Computed values

Li4NpO5 [I4/m, tetragonal]
functional: PBEsol, harmonic
vibrational entropy at 298 K (PBEsol): 190 J/(mol K)
min ω_ph(q) over cell-doubling q (PBEsol, < 0 if imaginary): 75 cm⁻¹
highest Γ-point phonon frequency without LO-TO splitting (PBEsol): 695 cm⁻¹
mean vibrational frequency calculated with the PBEsol functional: 336 cm⁻¹
zero-point vibrational energy calculated with PBEsol: 62.5 meV/atom
ω_upper/ω_lower for the first phonon band gap (PBEsol, 1 if none): 1.05

Tb2AgZn [P4/mmm]
functional: PBEsol, harmonic
vibrational entropy at 298 K (PBEsol): 189.2 J/(mol K)
min ω_ph(q) over cell-doubling q (PBEsol, < 0 if imaginary): 30 cm⁻¹
highest Γ-point phonon frequency without LO-TO splitting (PBEsol): 129 cm⁻¹
mean vibrational frequency calculated with the PBEsol functional: 91 cm⁻¹
zero-point vibrational energy calculated with PBEsol: 17.0 meV/atom
ω_upper/ω_lower for the first phonon band gap (PBEsol, 1 if none): 1

DyPtGe [Pnma, orthorhombic]
functional: PBEsol, harmonic
vibrational entropy at 298 K (PBEsol): 122.1 J/(mol K)
min ω_ph(q) over cell-doubling q (PBEsol, < 0 if imaginary): 45 cm⁻¹
highest Γ-point phonon frequency without LO-TO splitting (PBEsol): 233 cm⁻¹
mean vibrational frequency calculated with the PBEsol functional: 124 cm⁻¹
zero-point vibrational energy calculated with PBEsol: 23.0 meV/atom
ω_upper/ω_lower for the first phonon band gap (PBEsol, 1 if none): 1.22

infinite-layer SrCuO2
functional: PBEsol, harmonic
vibrational entropy at 298 K (PBEsol): 98.4 J/(mol K)
min ω_ph(q) over cell-doubling q (PBEsol, < 0 if imaginary): 91 cm⁻¹
highest Γ-point phonon frequency without LO-TO splitting (PBEsol): 518 cm⁻¹
mean vibrational frequency calculated with the PBEsol functional: 254 cm⁻¹
zero-point vibrational energy calculated with PBEsol: 47.3 meV/atom
ω_upper/ω_lower for the first phonon band gap (PBEsol, 1 if none): 1
expt.: SrCuO2 (Cmcm): highest zone-centre phonon = 580 cm⁻¹ (single crystal, polarized far-infrared reflectivity fit)

HoZrN2 [R-3m, rhombohedral]
functional: PBEsol, harmonic
vibrational entropy at 298 K (PBEsol): 82.8 J/(mol K)
min ω_ph(q) over cell-doubling q (PBEsol, < 0 if imaginary): 98 cm⁻¹
highest Γ-point phonon frequency without LO-TO splitting (PBEsol): 552 cm⁻¹
mean vibrational frequency calculated with the PBEsol functional: 317 cm⁻¹
zero-point vibrational energy calculated with PBEsol: 58.9 meV/atom
ω_upper/ω_lower for the first phonon band gap (PBEsol, 1 if none): 1.56